First-principles data

CaRu2P2 (I4/mmm) by GGA-PBEsol → density ρ 6.456 g/cm3, mean distance to the closest neighbouring atom 2.478 Å, unit cell dimension a 4.030 Å, cell length c 9.635 Å, mean distance d<sub>avg</sub> of the 4 nearest atoms from the Ru site 2.319 Å [measured: a = 4.044 Å (122-type tetragonal, powder XRD)]
tetragonal KRh<sub>2</sub>Ge<sub>2</sub> (#139) by r²SCAN → density ρ 6.36 g/cm3, energy of cohesion 4.40 eV per atom, electronic density of states at the Fermi level N(E<sub>F</sub>) 0.35 per eV per atom
trigonal Al<sub>2</sub>ZrTe<sub>4</sub>Br<sub>2</sub> (#164) by r²SCAN+D4 → density ρ 4.55 g/cm3, signed distance to the hull of all other phases (positive above) 10 meV atom⁻¹
ZrSiSe (P4/nmm) by r²SCAN → density ρ 5.80 g/cm3, signed distance to the hull of all other phases (positive above) -87 meV atom⁻¹, energy of cohesion 5.50 eV per atom, electronic density of states at the Fermi level N(E<sub>F</sub>) 0.08 per eV per atom [measured: density = 5.98 g/cm³ (tetragonal, X-ray density)]
trigonal Ga<sub>2</sub>BP<sub>3</sub> (#156) by GGA-PBEsol → density ρ 3.924 g/cm3, mean distance to the closest neighbouring atom 2.156 Å, unit cell dimension a 3.631 Å, cell length c 9.014 Å, mean distance d<sub>avg</sub> of the 4 nearest atoms from the B site 2.123 Å
hexagonal YNi<sub>2</sub>Ga<sub>3</sub> (#191) by r²SCAN → density ρ 7.44 g/cm3, signed distance to the hull of all other phases (positive above) 7 meV atom⁻¹, energy of cohesion 4.26 eV per atom, electronic density of states at the Fermi level N(E<sub>F</sub>) 0.38 per eV per atom
orthorhombic ordered Ba<sub>0.5</sub>Sr<sub>0.5</sub>Hg<sub>2</sub> (#71) by r²SCAN → density ρ 9.30 g/cm3, signed distance to the hull of all other phases (positive above) 5 meV atom⁻¹, energy of cohesion 1.51 eV per atom, electronic density of states at the Fermi level N(E<sub>F</sub>) 0.63 per eV per atom
Na6Si2O7 (P1) by r²SCAN → density ρ 2.67 g/cm3, energy of cohesion 4.73 eV per atom
tetragonal SrCd<sub>2</sub>Ge<sub>2</sub> (#139) by GGA-PBE → density ρ 6.15 g/cm3, signed distance to the hull of all other phases (positive above) -2 meV atom⁻¹, energy of cohesion 2.43 eV per atom, electronic density of states at the Fermi level N(E<sub>F</sub>) 0.43 per eV per atom [measured: density = 6.28 g/cm³ (ThCr2Si2 type, X-ray density, X-ray diffraction)]
V2SiO4 (Fd-3m) by r²SCAN → density ρ 4.66 g/cm3, signed distance to the hull of all other phases (positive above) -16 meV atom⁻¹, energy of cohesion 6.25 eV per atom
trigonal SrZn<sub>2</sub>Ge<sub>2</sub> (#164) by r²SCAN → density ρ 5.32 g/cm3, signed distance to the hull of all other phases (positive above) 178 meV atom⁻¹, energy of cohesion 2.74 eV per atom, electronic density of states at the Fermi level N(E<sub>F</sub>) 0.50 per eV per atom
Mn2VSe3 (R3m) by r²SCAN → density ρ 5.64 g/cm3, signed distance to the hull of all other phases (positive above) 39 meV atom⁻¹, energy of cohesion 4.06 eV per atom
tetragonal ZnMnS<sub>2</sub> (#115) by r²SCAN → density ρ 3.75 g/cm3, signed distance to the hull of all other phases (positive above) 5 meV atom⁻¹, energy of cohesion 3.70 eV per atom
K2NiF4-type Rb2ZnF4 (I4/mmm) by r²SCAN+rVV10 → density ρ 4.54 g/cm3, signed distance to the hull of all other phases (positive above) -10 meV atom⁻¹, energy of cohesion 3.89 eV per atom
monoclinic CsB(OH)<sub>4</sub>·2H<sub>2</sub>O (#9) by r²SCAN → density ρ 2.65 g/cm3, signed distance to the hull of all other phases (positive above) -13 meV atom⁻¹, energy of cohesion 4.09 eV per atom [measured: CsB(OH)4(H2O)2 (α, I-4): density = 2.51 g/cm³]
Hg3AlCl4 (P-1) by r²SCAN+D4 → density ρ 5.60 g/cm3, signed distance to the hull of all other phases (positive above) 15 meV atom⁻¹
rhombohedral Mn<sub>2</sub>Ni<sub>4</sub>GaGe (#166) by r²SCAN → density ρ 8.44 g/cm3, signed distance to the hull of all other phases (positive above) 12 meV atom⁻¹, energy of cohesion 4.31 eV per atom, electronic density of states at the Fermi level N(E<sub>F</sub>) 0.57 per eV per atom
rhombohedral Gd<sub>6</sub>TeO<sub>12</sub> (#148) by r²SCAN → density ρ 7.78 g/cm3, energy of cohesion 6.47 eV per atom
FePdF6 (P-1) by r²SCAN+U → density ρ 4.55 g/cm3
Cs4CdSb2Cl12 (R-3m) by r²SCAN+rVV10 → density ρ 3.66 g/cm3, signed distance to the hull of all other phases (positive above) -2 meV atom⁻¹, energy of cohesion 3.11 eV per atom
cubic LiCoAlSi (#216) by r²SCAN → density ρ 4.44 g/cm3, energy of cohesion 3.98 eV per atom, electronic density of states at the Fermi level N(E<sub>F</sub>) 0.314 per eV per atom
orthorhombic ScUS<sub>3</sub> (#63) by r²SCAN → density ρ 5.94 g/cm3, signed distance to the hull of all other phases (positive above) -30 meV atom⁻¹, energy of cohesion 5.77 eV per atom
orthorhombic Sr<sub>13</sub>Ni<sub>2</sub>Zn<sub>2</sub> (#71), NM calculation by r²SCAN → density ρ 3.24 g/cm3, energy of cohesion 2.07 eV per atom, electronic density of states at the Fermi level N(E<sub>F</sub>) 0.728 per eV per atom
Ru2GeHf (P4/mmm) by GGA-PBEsol → density ρ 12.54 g/cm3, mean distance to the closest neighbouring atom 2.668 Å, unit cell dimension a 3.147 Å, cell length c 6.060 Å, mean distance d<sub>avg</sub> of the 8 nearest atoms from the Hf site 2.744 Å
Y2Si2O7 (P21/m) by r²SCAN → density ρ 4.06 g/cm3, signed distance to the hull of all other phases (positive above) 6 meV atom⁻¹, energy of cohesion 6.91 eV per atom [measured: Y2Si2O7 (keiviite, monoclinic, thortveitite group, C2/m): density = 4.05 g/cm³]
rhombohedral Ba<sub>6</sub>N<sub>2</sub>Te<sub>3</sub> (#167) by r²SCAN+rVV10 → density ρ 5.52 g/cm3, energy of cohesion 4.29 eV per atom
orthorhombic Na<sub>2</sub>CdCl<sub>4</sub> (#55) by r²SCAN+rVV10 → density ρ 3.10 g/cm3, signed distance to the hull of all other phases (positive above) 3 meV atom⁻¹, energy of cohesion 3.10 eV per atom
tetragonal LuO(OH) by r²SCAN+D4 → density ρ 8.82 g/cm3
tetragonal Eu<sub>2</sub>TeF<sub>2</sub> (#139) by BEEF-vdW → density ρ 6.63 g/cm3
rhombohedral Ga<sub>3</sub>Si<sub>5</sub>P<sub>2</sub> (#166), NM calculation by r²SCAN → density ρ 3.33 g/cm3, energy of cohesion 4.04 eV per atom, electronic density of states at the Fermi level N(E<sub>F</sub>) 0.109 per eV per atom
orthorhombic FeCo<sub>2</sub>P<sub>6</sub> (#58) by r²SCAN → density ρ 5.17 g/cm3, signed distance to the hull of all other phases (positive above) 30 meV atom⁻¹, energy of cohesion 4.30 eV per atom
monoclinic PuHf<sub>2</sub>O<sub>6</sub> (#14) by r²SCAN → density ρ 10.57 g/cm3, signed distance to the hull of all other phases (positive above) 63 meV atom⁻¹, energy of cohesion 7.33 eV per atom